Calculated properties

ordered Sc0.5Al0.5N (P4/nmm, #129) / PBEsol / lowest optical phonon at the zone centre (negative if imaginary): 169.0 cm⁻¹
NTe2TiZr, substitutional Hf impurity at the Zr site in a sheet, 1 in 7 / r2SCAN+D3(BJ) / density of states within about 0.4 eV of the Fermi level: 0.412 states/eV per atom
NbTi2 (I4/mmm, #139) / PBE / density: 5.97 g/cm³ / energy above competing phases: 64 meV/atom / cohesive energy: 5.79 eV/atom / states at Fermi level: 1.97 per eV per atom
Mg6CoGe2H7 (P-3m1) / r2SCAN / density: 3.00 g/cm³ / cohesive energy: 2.65 eV/atom
Na4BrF3 (Pm-3m) / PBEsol / volume: 16.9 Å³ per atom
ordered TlGaSe0.5Te1.5 (Fmm2, #42), +2% biaxial strain in the (100) plane / PBE / calculated smallest direct gap: 0.560 eV
CaI6Sn2 (R-3m, #166) / DD-RSH-CAM with spin-orbit coupling / calculated excess of the least direct gap over the band gap by DD-RSH-CAM: 0.00 eV
InGaS3 (P-3m1) / r2SCAN+rVV10 / density: 4.17 g/cm³ / energy above competing phases: 36 meV/atom / cohesive energy: 3.75 eV/atom
Ti3AlGe (Pm-3m) / r2SCAN / density of states within about 0.2 eV of the Fermi level: 0.874 states/eV per atom / shear modulus (Hill average): 42.92 GPa / Young's modulus (Hill average): 112.2 GPa / elastic constant C11: 267.5 GPa / elastic constant C12: 11.11 GPa / elastic constant C44: 16.18 GPa
cubic cesium tin chloride / r2SCAN+rVV10 / density: 3.53 g/cm³ / energy above competing phases: 27 meV/atom / cohesive energy: 3.33 eV/atom [lab value: CsSnCl3 (monoclinic, P21/c): density 3.45 g/cm³ (single crystal, directly measured density)]
In2Se2Te3 (C2/m, #12) / r2SCAN+rVV10 / calculated band gap: 0.75 eV
aluminum diboride (AlB2) (P6/mmm, #191) / PBEsol / elastic constant C33: 398.0 GPa / elastic constant C44: 45.98 GPa / Poisson's ratio (Hill average): 0.231
H2MgPd2 (I4/mmm, #139) / r2SCAN / energy of formation: -0.27 eV per atom
TiSiC2 (P-4m2) / PET-OMAD-S (machine-learned potential) (remark: without LO-TO splitting) / top optical phonon: 802 cm⁻¹
antifluorite rubidium telluride (Fm-3m, #225) / rSCAN (remark: doubtful) / hole mass (harmonic mean over directions): 2.458 m_e
NaCl-type scandium arsenide / r2SCAN / density of states within about 0.2 eV of the Fermi level: 0.109 states/eV per atom / Drude plasma energy (mean over directions): 2.600 eV / resistivity times mean free path, ρλ (mean over directions): 52.49 10⁻¹⁶ Ω m²
PdSi3Sr (I4mm, #107) / isotropic Eliashberg theory in r2SCAN / superconducting temperature by isotropic Eliashberg theory: 2.8 K
K3As (P63/mmc) / r2SCAN / volume: 37.2 Å³ per atom [lab value: volume 36.99 Å³/atom (diffraction)]
K3LuBr6 (C2/c) / r2SCAN+rVV10 / energy of formation: -2.03 eV per atom
Hf3O8Sn (P2/m, #10), at 3 GPa / LDA / calculated smallest direct gap: 2.943 eV
(SOCl2)(POCl3) (P21) / r2SCAN+D4 / net moment: 0.00 μB per atom
Ca3Cd5Cu (P-3m1, #164) / PBEsol / net moment: 0.00 μB per atom
Rb3WO3F3 (R3) / r2SCAN+rVV10 / density: 4.88 g/cm³ / cohesive energy: 4.98 eV/atom
La4Mn3NiO12 (P-1, #2) / r2SCAN+rVV10 / volume: 11.7 Å³ per atom